DFT results

PBEsol+DMFT run on Fe2LuSi2(1 0 0) slab [I4/mmm, tetragonal], 3.9 Å film finished: electronic heat capacity coefficient γ = 51.10 mJ/(mol K²)
PBEsol+DMFT run on delafossite CoO2Pd [R-3m, rhombohedral], +3.6% shear strain between [11-20] and [0001] finished: electronic heat capacity coefficient γ = 1.412 mJ/(mol K²) [measured: unstrained CoO2Pd (R-3m): Sommerfeld coefficient = 1.28 mJ/(mol K²)]
PBEsol+DMFT run on CHfNb [P3m1, trigonal] finished: electronic heat capacity coefficient γ = 8.469 mJ/(mol K²)
PBEsol+DMFT run on Cu5Ni [P4/mmm, tetragonal] finished: electronic heat capacity coefficient γ = 8.586 mJ/(mol K²)
PBEsol+DMFT run on Mo2S4Te2Zr [P-3m1, trigonal] finished: electronic heat capacity coefficient γ = 3.888 mJ/(mol K²)
PBEsol+DMFT run on CuPd3Pt2 [P4/mmm, tetragonal] finished: electronic heat capacity coefficient γ = 18.714 mJ/(mol K²)
PBEsol+DMFT run on AgCoCu3 [R3m, rhombohedral], -3% biaxial strain in the (0001) plane, other dimensions held finished: electronic heat capacity coefficient γ = 30.770 mJ/(mol K²)
PBEsol+DMFT run on Ca2Ge3Ru4SiSr2 [I4mm, tetragonal], +0.8% biaxial strain in the (001) plane finished: electronic heat capacity coefficient γ = 10.37 mJ/(mol K²)